Simulation summary

Within SevenNet-l3i5 (machine-learned potential), VBi₂SbO₈ [P2/c, #13] ((2,2) superlattice) is found to have a volume per atom of 13.7 A^3/atom.
Within PET-MAD-S 1.6 (machine-learned potential), MgRuCuZn [Pmmm] (+2.4% biaxial strain in the (001) plane) is found to have a volume per atom of 13.9 A^3/atom.
Within r²SCAN, SrBaN₆Cl₂ [Pm, #6] is found to have a volume per atom of 18.2 A^3/atom.
Within r²SCAN, PdPtSi2 [P21/m] is found to have a volume per atom of 14.9 A^3/atom.
Within r²SCAN, AlZnCa₂ [Amm2, #38] is found to have a volume per atom of 26.7 A^3/atom.
Zr₈N₅ [P-4m2, #115] was studied in r²SCAN, where its volume per atom equals 15.0 A^3/atom.
YSI [Pmmn, #59] was studied in r2SCAN+rVV10, where its volume per atom equals 34.0 A^3/atom.
Within GGA-PBEsol, BaFr₂Cl₄ [I4/mmm, #139] is found to have a volume per atom of 43.4 A^3/atom.
Cu₂Pb₅SrS₇ [P1, #1] was studied in r²SCAN, where its volume per atom equals 24.5 A^3/atom.
Within r²SCAN, Pb₂GeSn [P3m1, #156] is found to have a volume per atom of 35.2 A^3/atom.
C₉H₅ClINO [P2₁/c, #14] was studied in r2SCAN+rVV10, where its volume per atom equals 13.1 A^3/atom.
baddeleyite-type NbNO was studied in r²SCAN, where its volume per atom equals 10.7 A^3/atom. In the lab, it shows a volume of 10.65 Å³/atom (diffraction).
AlZn₃Pd₃Ba₃Si₂ [Cm, #8] was studied in HSE06, where its volume per atom equals 24.3 A^3/atom.
SnHfSe₄ [P-3m1, #164] ((0001) plane strained biaxially by -1%) was studied in rev-vdW-DF2, where its volume per atom equals 25.4 A^3/atom.
LaAuInGa2 [C2] was studied in HSE06, where its volume per atom equals 22.2 A^3/atom.
AuRb₂F [Cmcm, #63] was studied in r²SCAN, where its volume per atom equals 30.1 A^3/atom.
Within r²SCAN, KBa4Be2Ti2B6O18ICl2 [P42nm] is found to have a volume per atom of 14.7 A^3/atom.
Ag₂KPS₄ [I-42m, #121] was studied in r2SCAN+rVV10, where its volume per atom equals 22.1 A^3/atom. Experiment gives it a volume of 22.56 Å³/atom (diffraction).
Within r²SCAN, Rh₂ScSr [P4/mmm, #123] is found to have a volume per atom of 19.5 A^3/atom.
W₂ZrSi₆ [C222, #21] was studied in GGA-PBEsol, where its volume per atom equals 14.2 A^3/atom.
Within PET-OMat-S (machine-learned potential), AlIn₄AsSb₄ [R3m, #160] ((0001) plane strained biaxially by -1.5%) is found to have a volume per atom of 33.0 A^3/atom.
BrF₅ [Cmc2₁, #36] was studied in r2SCAN+D3(BJ)-ATM, where its volume per atom equals 14.9 A^3/atom.
Within PET-MAD-S 1.6+D3(BJ) (machine-learned potential), 1T-HfSe2 [P-3m1] (+0.8% uniaxial strain along [1-100]) is found to have a volume per atom of 25.2 A^3/atom.
Au₆Nb₂Ta [R-3m, #166] was studied in PET-MAD-S 1.6 (machine-learned potential), where its volume per atom equals 17.2 A^3/atom.